| Compound | Space group | System | Functional | Remark | Result | observed |
|---|---|---|---|---|---|---|
| γ-FeO(OH) | Cmc21 | at 300 K | r2SCAN+U+rVV10 | - | cubic forces at classical thermal displacements percent of harmonic 19; four phonon percent of heat carrying phonons scattering 7; tunnelling percent of conductivity 1 | - |
| C10F4N4S4 | P21/c, No. 14 | on the lattice of C10H4N4S4 | HSE06+D3(BJ) | doubtful | hole mass (harmonic mean over directions) 2.447 m_e | - |
| C3H6NNaO4 | P21/c, No. 14 | - | r2SCAN+rVV10 | - | mean Bader charge (Na) 0.90 e; mean Bader charge (C) 0.78 e; mean Bader charge (O) -1.16 e; mean Bader charge (N) -0.65 e; mean Bader charge (H) 0.34 e | - |
| MgNi4B4 | P42/n, No. 86 | - | DFT (r2SCAN) | - | permittivity at 633 nm (ε1) -0.98; permittivity at 633 nm (ε2) 18 | - |
| melt-quenched amorphous hafnium yttrium aluminum oxynitride (Hf0.6Y0.22Al0.18O1.309N0.327) | - | - | r2SCAN with HSE06's shift | a learned potential made the glass | calculated Tauc gap 3.955 eV; refractive index at 633 nm 2.140 | - |
| LaNi2Pd3 | P6/mmm, No. 191 | - | r2SCAN + spin-orbit coupling | - | spin magnetisation 0.16 T | - |
| NaCeAgS3 | P21/m, No. 11 | - | DFT (r2SCAN) | - | band centre from the valence band top (filled shells, S 3p) -1.99 eV | - |
| L12 TiPd3 | - | -2.4% biaxial strain in the (111) plane | optB88-vdW | - | volume 14.7 Å³ per atom | unstrained TiPd3 (Pm-3m): volume 13.94 Å³/atom (diffraction) |
| PaS2Cl | Cmcm | - | r2SCAN+rVV10 | - | mean Bader basin volume (Pa) 17.9 Å³; mean Bader basin volume (S) 24.3 Å³; mean Bader basin volume (Cl) 25.1 Å³ | - |
| CaMnInBr5 | C2/c | - | r2SCAN+U+rVV10 | - | volume 33.6 Å³ per atom | - |
| AgNi2Te3 | P-3m1, No. 164 | - | DFT (r2SCAN) | - | nearest neighbours (Ni–Te) 2.48 Å; nearest neighbours (Ag–Ni) 2.74 Å | - |
| Ca3Mg7Cu4 | C2/m | - | DFT (r2SCAN) | - | reflectance (450 nm) 72 %; reflectance (550 nm) 83 %; reflectance (633 nm) 84 %; reflectance (650 nm) 85 % | - |
| ordered Ta2Al0.5Ga0.5 | I422, No. 97 | - | DFT-PBEsol | - | lowest optical phonon at the zone centre (negative if imaginary) 90.49 cm⁻¹; resistivity from phonons at 300 K (in the basal plane) 54.35 μΩ cm; resistivity from phonons at 300 K (along c) 35.62 μΩ cm; electron-phonon coupling constant λ 0.577; electrons' mean free path at 300 K 3.357 nm | - |
| interface of PbTiO3 with NaSbO3, (001) orientation, at the in-plane lattice constant of NaTa0.5Sb0.5O3 | - | - | a dielectric-dependent hybrid + spin-orbit coupling | this method failed a lab check: barrier for electrons | electron barrier from the first layer into the second -0.853 eV | - |
| CoNi4Rh4 | I4/mmm, No. 139 | - | DFT (r2SCAN) | metallic, and in good metals electrons carry most of the heat | bulk over shear modulus 2.13; longitudinal sound speed 5.84 km/s; transverse sound speed 3.13 km/s; mean sound speed 3.50 km/s; Debye temperature 452 K; minimum lattice thermal conductivity 1.3 W/(m K) | - |
| TlBiS2 | R-3m | Tb on Bi's site, in the growth that favours it most | r2SCAN+rVV10 with HSE06 band edges | - | formation energy with Fermi level in mid gap -0.01 eV | - |
| In4Hf2SiO12 | P1, No. 1 | - | PET-MAD-S 1.6 (machine-learned potential) | without LO-TO splitting | highest zone-center phonon 805 cm⁻¹ | - |
| NiSi2B29As31 | Cm, No. 8 | - | DFT (r2SCAN) | - | calculated band gap 0.95 eV | - |
| La6IrAu2 | P21/c | - | DFT (r2SCAN) | - | magnetic moment 0.05 μB per atom | - |
| MgScZrN3 | P3112, No. 151 | - | DFT (r2SCAN) | - | formation energy -1.80 eV per atom | - |
| Y2ZrSb3 | I4/mmm, No. 139 | - | r2SCAN+rVV10 | - | unscreened plasma energy of free electrons 3.70 eV; least unscreened plasma energy over polarisations 3.63 eV; lowest plasmon 15.56 eV; sunlight absorbed by an opaque piece 57 %; daylight through a 10 nm film 32 %; width of hyperbolic range 0.00 eV | - |
| AuCdSb | F-43m, No. 216 | hole-type charge carriers | r2SCAN + spin-orbit coupling | The undoped crystal's own electrons and holes change the coefficient by 10 μV/K or more up to 10²¹ per cm³ at 300 K, up to 10²¹ at 600 K and up to 10²¹ at 900 K, and the second set's often at heavier doping and lower temperature too. Those values hang on the overlap, and on giving electrons and holes the same relaxation time. r2SCAN can close a real gap. HSE06 gives these bands no gap | Seebeck coefficient at 600 K (doping 1e+18 per cm³) 2 μV/K; Seebeck coefficient at 600 K (doping 1e+19 per cm³) 2 μV/K; Seebeck coefficient at 600 K (doping 1e+20 per cm³) 2 μV/K; Seebeck coefficient at 600 K (doping 1e+21 per cm³) 5 μV/K | - |
| AuAlTe2 | Ibam | electrons | r2SCAN + spin-orbit coupling | - | Seebeck coefficient at 900 K (doping 1e+18 per cm³) -461 μV/K; Seebeck coefficient at 900 K (doping 1e+19 per cm³) -269 μV/K; Seebeck coefficient at 900 K (doping 1e+20 per cm³) -112 μV/K | - |
| C13H20Br2O5 | P1, No. 1 | - | r2SCAN+rVV10 | - | gap slope with pressure 24.5 meV/GPa; calculated gap slope with log volume -0.27 eV; calculated least direct gap slope with log volume -0.48 eV; hydrostatic bulk modulus 11.2 GPa | - |
| cobalt tellurite (CoTeO3) | Pnma, No. 62 | - | r2SCAN+U | - | rms displacement at 298 K (Co, a) 0.083 Å; rms displacement at 298 K (Co, b) 0.075 Å; rms displacement at 298 K (Co, c) 0.083 Å; rms displacement at 298 K (Te, a) 0.069 Å; rms displacement at 298 K (Te, b) 0.073 Å; rms displacement at 298 K (Te, c) 0.065 Å | - |
| SrCo2Ga | R-3m | - | DFT (r2SCAN) | - | formation energy -0.14 eV per atom | - |
| NdZn5 | P6/mmm, No. 191 | - | DFT (r2SCAN) | - | states at the Fermi level per eV per atom of its element (Nd 5d) 0.86; states at the Fermi level per eV per atom of its element (Zn 3d) 0.007 | - |
| BaGdCl5 | C2/c, No. 15 | (1 1 -1) slab | DFT (r2SCAN) | perhaps lowered by a distortion | surface energy 0.25 J/m² | - |
| CaY2GaO | P4/mmm, No. 123 | - | DFT (r2SCAN) | - | field gradient Vzz (Ca) -2.40 ×10²¹ V/m²; field gradient's asymmetry (Ca) 0.00; quadrupole coupling size (Ca) 2.37 MHz; highest NQR line (Ca) 0.507 MHz; field gradient Vzz (Y) -5.65 ×10²¹ V/m²; field gradient's asymmetry (Y) 0.80 | - |
| LiLa2FeO6 | R-3, No. 148 | -3% biaxial strain in the (11-20) plane | DFT-PBEsol | not the ground state; doubtful | hole mass (harmonic mean over directions) 1.027 m_e | - |
| Mg2SnSe4 | Pnma | - | r2SCAN+rVV10 | - | shear modulus 23.9 GPa; Young's modulus 61.5 GPa; Poisson ratio 0.29; density 4.59 g/cm³; hydrostatic bulk modulus 47.5 GPa; universal anisotropy index 0.36 | - |
| CAS2 (CaAl2Si2O8) | P21, No. 4 | - | DFT (r2SCAN) | - | mean Bader charge (Ca) 1.67 e; mean Bader charge (Al) 2.58 e; mean Bader charge (Si) 3.33 e; mean Bader charge (O) -1.69 e | - |